DFT results

tetragonal Ta₅Ge₃ (I4/mcm, tetragonal), (110) face, 2 Ge termination above 2 Ta; r2SCAN meta-GGA; work function Φ: 4.9 eV
cubic SnZnCa₂ (Fm-3m, cubic); r2SCAN meta-GGA; interband imaginary permittivity ε″ at 3 eV: 12; interband imaginary permittivity ε″ at 5 eV: 4.5
monoclinic NiMg₁₁La (C2/m, monoclinic); r2SCAN meta-GGA; elastic modulus c11: 79.0 GPa; elastic modulus c12: 25.8 GPa; elastic modulus c13: 22.8 GPa; elastic modulus c22: 78.3 GPa; elastic modulus c23: 32.5 GPa; elastic modulus c33: 80.5 GPa
monoclinic Sr₆SbAs₂Br₃ (C2/m, monoclinic); HSE06 hybrid DFT; theoretical E_gap: 1.9 eV
alluaudite-type NaCo₃H₂P₃O₁₂; r²SCAN+U; EFG Vzz (Na): 1.17 ×10²¹ V/m²; Na quadrupolar asymmetry parameter ηQ: 0.93; Na NQCC (absolute value): 2.95 MHz; highest Na NQR frequency: 1.67 MHz; EFG Vzz (H): 1.51 ×10²¹ V/m²; H quadrupolar asymmetry parameter ηQ: 0.31
SrCoGa4 (Pmma), (100) surface, ending in half a plane of Ga over Ga and SrCoGa; r2SCAN meta-GGA; surface energy: 1.2 J/m²
ScZn4 (I4/mmm); r2SCAN meta-GGA; λ_dip (reflectance): 520 nm; R at the reflectance dip: 45 %
tetragonal FeSi₂ (iron disilicide) (P4/mmm, tetragonal); r2SCAN meta-GGA; CIE 1976 lightness: 73; b*: 2; CIELAB chroma C*: 2
BiNb6S8 (P-3); r2SCAN meta-GGA; N_6s(EF) of Bi in states/(eV·Bi atom): 0.007; N_6p(EF) of Bi in states/(eV·Bi atom): 1.52; N_4d(EF) of Nb in states/(eV·Nb atom): 0.40; N_3p(EF) of S in states/(eV·S atom): 0.073
monoclinic BiKGeO₄ (P2₁/m, monoclinic); r2SCAN meta-GGA; conduction-band effective mass along a: 0.56 mₑ; electron mass parallel to the b-axis: 0.94 mₑ; me* (⊥ ab): 7.6 mₑ
triclinic HgNa₂Br₂I₂ (P1, triclinic); HSE06 hybrid DFT (remark: without LO-TO splitting); highest optical phonon frequency at Γ: 173 1/cm
NbTi, thin (110)-oriented layer, about 10 Å thick, with Ga for the outermost Nb; HSE06 hybrid DFT; DOS within ~0.2 eV of EF: 0.738 states/eV per atom
trigonal MnAgNaTe₂ (P3m1, trigonal); r²SCAN+rVV10; first-neighbor distance r(Mn–Te): 2.73 Å; first-neighbor distance r(Ag–Te): 2.79 Å; first-neighbor distance r(Na–Te): 3.14 Å
Sr2MgMoO6 (Fm-3m); DD-r²SCANH; theoretical E_gap: 4.2 eV; vs experiment: Sr2MgMoO6 (I4/m): band gap = 2.7 eV (powder, diffuse reflectance)
monoclinic BaAsSe₂ (C2, monoclinic); r²SCAN+rVV10; As NQCC (absolute value): 139 MHz; highest As NQR frequency: 71.7 MHz
monoclinic SnCrSe₄ (C2/m, monoclinic); r²SCAN+rVV10; D(EF): 0.51 per eV per atom
orthorhombic MoTbB₄ (Pbam, orthorhombic); r2SCAN meta-GGA; Pugh's ratio B/G: 1.11; speed of sound (longitudinal): 7.95 km s⁻¹; shear-wave speed cs: 5.09 km s⁻¹; mean sound speed: 5.59 km s⁻¹; θD: 757 K; theoretical minimum κL: 2.1 W m-1 K-1
hexagonal GaCo₃Ge₂ (P6/mmm, hexagonal), (10-10) face; r2SCAN meta-GGA; surface energy: 1.7 J/m²
tetragonal Bi₃₁CmO₁₆Se₃₂ (P4mm, tetragonal); r²SCAN+rVV10; theoretical E_gap: 1.0 eV
hexagonal AuPd₂Mg₃Y₃ (P-62m, hexagonal); r2SCAN meta-GGA (remark: metallic, and in good metals electrons carry most of the heat); Pugh's ratio B/G: 4.17; speed of sound (longitudinal): 3.99 km s⁻¹; shear-wave speed cs: 1.70 km s⁻¹; mean sound speed: 1.92 km s⁻¹; θD: 204 K; theoretical minimum κL: 0.52 W m-1 K-1
trigonal ordered ZnTe₀.₈Se₀.₂ (P3m1, trigonal); HSE06+SOC; Seebeck coefficient S of the undoped material at 600 K: -350 μV K⁻¹; Seebeck coefficient S of the undoped material at 900 K: -279 μV K⁻¹
triclinic SnGaBa₄ (P-1, triclinic); r2SCAN meta-GGA; elastic modulus c11: 26.6 GPa; elastic modulus c12: 8.7 GPa; elastic modulus c13: 9.4 GPa; elastic modulus c22: 32.7 GPa; elastic modulus c23: 13.3 GPa; elastic modulus c33: 34.3 GPa
rhombohedral Sn₂Te₃ (R-3m, rhombohedral), Br(Te) defect (3-fold site), 1 in 21; r²SCAN+rVV10; DOS within ~0.4 eV of EF: 0.452 states/eV per atom
rhombohedral ReMgO₃ (R3c, rhombohedral); HSE06 hybrid DFT; theoretical E_gap: 2.7 eV
monoclinic CH₄ (methane) (C2/c, monoclinic), at 8 GPa; PBEsol+D3(BJ); frequency of the lowest Γ-point optical mode (negative values denote imaginary frequencies): 163.0 1/cm
rhombohedral Cd₅Mg₂Te₇ (R3m, rhombohedral); r²SCAN+SOC; theoretical E_gap: 1.2 eV
tetragonal YLa₄S₄ (I4/m, tetragonal); r²SCAN+rVV10 (remark: metallic, and in good metals electrons carry most of the heat); Pugh's ratio B/G: 1.95; speed of sound (longitudinal): 4.81 km s⁻¹; shear-wave speed cs: 2.65 km s⁻¹; mean sound speed: 2.96 km s⁻¹; θD: 295 K; theoretical minimum κL: 0.63 W m-1 K-1
monoclinic vanadium ditelluride (C2/m, monoclinic), 2D form, 2 layers; r²SCAN+D3(BJ) (remark: doubtful); work function Φ: 5.1 eV; vs experiment: VTe2 (P-3m1): work function = 4.7 eV (film, 1 layer, (001) face, 300 K, synchrotron photoemission)
monoclinic GaPdBa₄ (C2/c, monoclinic); r2SCAN meta-GGA; first-neighbor distance r(Ba–Pd): 3.29 Å; first-neighbor distance r(Ba–Ga): 3.48 Å
rhombohedral MnLi₃Na₃I₈ (R-3m, rhombohedral); HSE06 hybrid DFT; theoretical E_gap: 4.2 eV
KSnAsTe (P4/mbm), (110) surface; r²SCAN+rVV10; surface ionization potential: 3.1 eV
Ca3Mg2Cu2As4 (P-3m1), electrons; r²SCAN+SOC (remark: The undoped crystal's own electrons and holes change the coefficient by 10 μV/K or more up to 10¹⁸ per cm³ at 600 K and up to 10¹⁹ at 900 K, and the second set's often at heavier doping and lower temperature too. Those values, of which some even have their sign reversed, hang on the gap, and on giving electrons and holes the same relaxation time. r2SCAN usually makes a gap too narrow. HSE06 gives these bands a gap of 0.87 eV); thermopower at 600 K for a doping level of 1e+18 cm⁻³: -393 μV K⁻¹; thermopower at 600 K for a doping level of 1e+19 cm⁻³: -436 μV K⁻¹; thermopower at 600 K for a doping level of 1e+20 cm⁻³: -248 μV K⁻¹; thermopower at 600 K for a doping level of 1e+21 cm⁻³: -111 μV K⁻¹